With r2SCAN, we obtain for Na$_{2}$Cd(SO$_{4}$)$_{2}$·4H$_{2}$O (space group P2$_{1}$/c, monoclinic) a phonon entropy S$_{ph}$(50 K) of 40 J/(mol K), a phonon entropy S$_{ph}$(100 K) of 127 J/(mol K), a phonon entropy S$_{ph}$(200 K) of 282 J/(mol K), a phonon entropy S$_{ph}$(298 K) of 408 J/(mol K), a phonon entropy S$_{ph}$(600 K) of 698 J/(mol K) and a phonon entropy S$_{ph}$(1000 K) of 952 J/(mol K).
Calculations on CaSnO3 (space group R-3) with r2SCAN yield a phonon entropy S$_{ph}$(50 K) of 4.5 J/(mol K), a phonon entropy S$_{ph}$(100 K) of 20.5 J/(mol K), a phonon entropy S$_{ph}$(200 K) of 59.5 J/(mol K), a phonon entropy S$_{ph}$(298 K) of 94.5 J/(mol K), a phonon entropy S$_{ph}$(600 K) of 170.5 J/(mol K) and a phonon entropy S$_{ph}$(1000 K) of 231.5 J/(mol K). As measured, CaSnO3 (Pnma) has a standard entropy of 83.7 J/(mol K) (298 K).
With r2SCAN, we obtain for GaZn$_{3}$B$_{6}$PO$_{12}$ (space group R3m, rhombohedral) a phonon entropy S$_{ph}$(50 K) of 12 J/(mol K), a phonon entropy S$_{ph}$(100 K) of 55 J/(mol K), a phonon entropy S$_{ph}$(200 K) of 168 J/(mol K), a phonon entropy S$_{ph}$(298 K) of 278 J/(mol K), a phonon entropy S$_{ph}$(600 K) of 564 J/(mol K) and a phonon entropy S$_{ph}$(1000 K) of 823 J/(mol K).
Calculations on SrBaSi (space group Pnma, orthorhombic) with r2SCAN yield a phonon entropy S$_{ph}$(50 K) of 25.2 J/(mol K), a phonon entropy S$_{ph}$(100 K) of 58.8 J/(mol K), a phonon entropy S$_{ph}$(200 K) of 104.1 J/(mol K), a phonon entropy S$_{ph}$(298 K) of 132.6 J/(mol K), a phonon entropy S$_{ph}$(600 K) of 183.9 J/(mol K) and a phonon entropy S$_{ph}$(1000 K) of 222.0 J/(mol K).
Calculations on Li$_{4}$NCl (space group R-3m, rhombohedral) with r2SCAN yield a phonon entropy S$_{ph}$(50 K) of 4.8 J/(mol K), a phonon entropy S$_{ph}$(100 K) of 24.0 J/(mol K), a phonon entropy S$_{ph}$(200 K) of 71.4 J/(mol K), a phonon entropy S$_{ph}$(298 K) of 113.4 J/(mol K), a phonon entropy S$_{ph}$(600 K) of 204.6 J/(mol K) and a phonon entropy S$_{ph}$(1000 K) of 277.8 J/(mol K).
Calculations on alpha-Hf(HPO$_{4}$)$_{2}$·H$_{2}$O with r2SCAN+rVV10 yield a phonon entropy S$_{ph}$(50 K) of 21 J/(mol K), a phonon entropy S$_{ph}$(100 K) of 66 J/(mol K), a phonon entropy S$_{ph}$(200 K) of 158 J/(mol K), a phonon entropy S$_{ph}$(298 K) of 238 J/(mol K), a phonon entropy S$_{ph}$(600 K) of 427 J/(mol K) and a phonon entropy S$_{ph}$(1000 K) of 595 J/(mol K).
With r2SCAN+U, we obtain for AlNiBi$_{2}$O$_{6}$ (space group R3, rhombohedral) a phonon entropy S$_{ph}$(50 K) of 18 J/(mol K), a phonon entropy S$_{ph}$(100 K) of 57 J/(mol K), a phonon entropy S$_{ph}$(200 K) of 141 J/(mol K), a phonon entropy S$_{ph}$(298 K) of 213 J/(mol K), a phonon entropy S$_{ph}$(600 K) of 367 J/(mol K) and a phonon entropy S$_{ph}$(1000 K) of 490 J/(mol K).
With r2SCAN+rVV10, we obtain for TiZrS$_{4}$ (space group P2/m, monoclinic) a phonon entropy S$_{ph}$(50 K) of 15.0 J/(mol K), a phonon entropy S$_{ph}$(100 K) of 48.0 J/(mol K), a phonon entropy S$_{ph}$(200 K) of 114.6 J/(mol K), a phonon entropy S$_{ph}$(298 K) of 165.6 J/(mol K), a phonon entropy S$_{ph}$(600 K) of 264.0 J/(mol K) and a phonon entropy S$_{ph}$(1000 K) of 339.6 J/(mol K).
Calculations on Zr$_{3}$FeF$_{15}$ (space group R-3c, rhombohedral) with r2SCAN+U yield a phonon entropy S$_{ph}$(50 K) of 21 J/(mol K), a phonon entropy S$_{ph}$(100 K) of 91 J/(mol K), a phonon entropy S$_{ph}$(200 K) of 262 J/(mol K), a phonon entropy S$_{ph}$(298 K) of 405 J/(mol K), a phonon entropy S$_{ph}$(600 K) of 703 J/(mol K) and a phonon entropy S$_{ph}$(1000 K) of 939 J/(mol K).
With r2SCAN+rVV10, we obtain for cadmium polonide (CdPo) (space group F-43m, cubic) a phonon entropy S$_{ph}$(50 K) of 28.8 J/(mol K), a phonon entropy S$_{ph}$(100 K) of 55.0 J/(mol K), a phonon entropy S$_{ph}$(200 K) of 86.8 J/(mol K), a phonon entropy S$_{ph}$(298 K) of 106.2 J/(mol K), a phonon entropy S$_{ph}$(600 K) of 140.8 J/(mol K) and a phonon entropy S$_{ph}$(1000 K) of 166.2 J/(mol K).
Calculations on AlCu$_{2}$BSe$_{4}$ (space group I-4, tetragonal) with r2SCAN yield a phonon entropy S$_{ph}$(50 K) of 26.4 J/(mol K), a phonon entropy S$_{ph}$(100 K) of 81.6 J/(mol K), a phonon entropy S$_{ph}$(200 K) of 174.4 J/(mol K), a phonon entropy S$_{ph}$(298 K) of 241.6 J/(mol K), a phonon entropy S$_{ph}$(600 K) of 372.0 J/(mol K) and a phonon entropy S$_{ph}$(1000 K) of 472.0 J/(mol K).
Calculations on Ca2MnAs2 (space group Ibam) with r2SCAN yield a phonon entropy S$_{ph}$(50 K) of 17.0 J/(mol K), a phonon entropy S$_{ph}$(100 K) of 58.0 J/(mol K), a phonon entropy S$_{ph}$(200 K) of 126.5 J/(mol K), a phonon entropy S$_{ph}$(298 K) of 172.0 J/(mol K), a phonon entropy S$_{ph}$(600 K) of 257.0 J/(mol K) and a phonon entropy S$_{ph}$(1000 K) of 320.0 J/(mol K).
Calculations on magnesiochromite (magnesium chromite) (MgCr2O4) with r2SCAN+U yield a phonon entropy S$_{ph}$(50 K) of 2.1 J/(mol K), a phonon entropy S$_{ph}$(100 K) of 13.3 J/(mol K), a phonon entropy S$_{ph}$(200 K) of 52.5 J/(mol K), a phonon entropy S$_{ph}$(298 K) of 95.2 J/(mol K), a phonon entropy S$_{ph}$(600 K) of 196.0 J/(mol K) and a phonon entropy S$_{ph}$(1000 K) of 280.0 J/(mol K). Experiment gives it a standard entropy of 118 J/(mol K) (polycrystal, 298.15 K, low-temperature calorimetry).
With r2SCAN, we obtain for La6Al2GeS14 (space group P3) a phonon entropy S$_{ph}$(50 K) of 71 J/(mol K), a phonon entropy S$_{ph}$(100 K) of 225 J/(mol K), a phonon entropy S$_{ph}$(200 K) of 501 J/(mol K), a phonon entropy S$_{ph}$(298 K) of 702 J/(mol K), a phonon entropy S$_{ph}$(600 K) of 1081 J/(mol K) and a phonon entropy S$_{ph}$(1000 K) of 1371 J/(mol K).
Calculations on ZnBa$_{2}$P$_{2}$ (space group Ibam, orthorhombic) with r2SCAN+rVV10 yield a phonon entropy S$_{ph}$(50 K) of 27.5 J/(mol K), a phonon entropy S$_{ph}$(100 K) of 74.0 J/(mol K), a phonon entropy S$_{ph}$(200 K) of 144.5 J/(mol K), a phonon entropy S$_{ph}$(298 K) of 190.5 J/(mol K), a phonon entropy S$_{ph}$(600 K) of 275.5 J/(mol K) and a phonon entropy S$_{ph}$(1000 K) of 338.5 J/(mol K).
Calculations on Ca2ZnAsN (space group P21/m) with r2SCAN yield a phonon entropy S$_{ph}$(50 K) of 11.5 J/(mol K), a phonon entropy S$_{ph}$(100 K) of 43.0 J/(mol K), a phonon entropy S$_{ph}$(200 K) of 101.5 J/(mol K), a phonon entropy S$_{ph}$(298 K) of 144.0 J/(mol K), a phonon entropy S$_{ph}$(600 K) of 226.0 J/(mol K) and a phonon entropy S$_{ph}$(1000 K) of 288.5 J/(mol K).
With r2SCAN, we obtain for copper manganese antimonide (MnCuSb) (space group F-43m, cubic) a phonon entropy S$_{ph}$(50 K) of 12.6 J/(mol K), a phonon entropy S$_{ph}$(100 K) of 41.1 J/(mol K), a phonon entropy S$_{ph}$(200 K) of 84.0 J/(mol K), a phonon entropy S$_{ph}$(298 K) of 112.2 J/(mol K), a phonon entropy S$_{ph}$(600 K) of 163.5 J/(mol K) and a phonon entropy S$_{ph}$(1000 K) of 201.3 J/(mol K).
With r2SCAN, we obtain for Zn$_{3}$Ni$_{2}$Si (space group Fd-3m, cubic) a phonon entropy S$_{ph}$(50 K) of 15.6 J/(mol K), a phonon entropy S$_{ph}$(100 K) of 58.8 J/(mol K), a phonon entropy S$_{ph}$(200 K) of 134.4 J/(mol K), a phonon entropy S$_{ph}$(298 K) of 187.2 J/(mol K), a phonon entropy S$_{ph}$(600 K) of 287.4 J/(mol K) and a phonon entropy S$_{ph}$(1000 K) of 363.0 J/(mol K).
Calculations on thiospinel CoNi$_{2}$S$_{4}$ (space group Fd-3m, cubic) with r2SCAN yield a phonon entropy S$_{ph}$(50 K) of 7.7 J/(mol K), a phonon entropy S$_{ph}$(100 K) of 37.8 J/(mol K), a phonon entropy S$_{ph}$(200 K) of 110.6 J/(mol K), a phonon entropy S$_{ph}$(298 K) of 168.0 J/(mol K), a phonon entropy S$_{ph}$(600 K) of 282.1 J/(mol K) and a phonon entropy S$_{ph}$(1000 K) of 369.6 J/(mol K).
Calculations on Ta$_{3}$LuO$_{9}$ (space group Pnma, orthorhombic) with r2SCAN yield a phonon entropy S$_{ph}$(50 K) of 17 J/(mol K), a phonon entropy S$_{ph}$(100 K) of 62 J/(mol K), a phonon entropy S$_{ph}$(200 K) of 161 J/(mol K), a phonon entropy S$_{ph}$(298 K) of 248 J/(mol K), a phonon entropy S$_{ph}$(600 K) of 439 J/(mol K) and a phonon entropy S$_{ph}$(1000 K) of 595 J/(mol K).
With r2SCAN+rVV10, we obtain for defect chalcopyrite cadmium gallium telluride (CdGa2Te4) (space group I-4, tetragonal) a phonon entropy S$_{ph}$(50 K) of 56.7 J/(mol K), a phonon entropy S$_{ph}$(100 K) of 131.6 J/(mol K), a phonon entropy S$_{ph}$(200 K) of 235.2 J/(mol K), a phonon entropy S$_{ph}$(298 K) of 301.0 J/(mol K), a phonon entropy S$_{ph}$(600 K) of 421.4 J/(mol K) and a phonon entropy S$_{ph}$(1000 K) of 509.6 J/(mol K).
Calculations on Sn$_{2}$Ni$_{2}$NbSc (space group R3m, rhombohedral) with r2SCAN yield a phonon entropy S$_{ph}$(50 K) of 11.4 J/(mol K), a phonon entropy S$_{ph}$(100 K) of 51.0 J/(mol K), a phonon entropy S$_{ph}$(200 K) of 126.6 J/(mol K), a phonon entropy S$_{ph}$(298 K) of 180.0 J/(mol K), a phonon entropy S$_{ph}$(600 K) of 280.8 J/(mol K) and a phonon entropy S$_{ph}$(1000 K) of 356.4 J/(mol K).
With r2SCAN+rVV10, we obtain for Pb$_{4}$AgO$_{4}$Cl (space group P4/n, tetragonal) a phonon entropy S$_{ph}$(50 K) of 70 J/(mol K), a phonon entropy S$_{ph}$(100 K) of 155 J/(mol K), a phonon entropy S$_{ph}$(200 K) of 278 J/(mol K), a phonon entropy S$_{ph}$(298 K) of 363 J/(mol K), a phonon entropy S$_{ph}$(600 K) of 527 J/(mol K) and a phonon entropy S$_{ph}$(1000 K) of 652 J/(mol K).
With r2SCAN, we obtain for NaScGe2O6 (space group C2/c) a phonon entropy S$_{ph}$(50 K) of 11 J/(mol K), a phonon entropy S$_{ph}$(100 K) of 46 J/(mol K), a phonon entropy S$_{ph}$(200 K) of 125 J/(mol K), a phonon entropy S$_{ph}$(298 K) of 192 J/(mol K), a phonon entropy S$_{ph}$(600 K) of 338 J/(mol K) and a phonon entropy S$_{ph}$(1000 K) of 458 J/(mol K).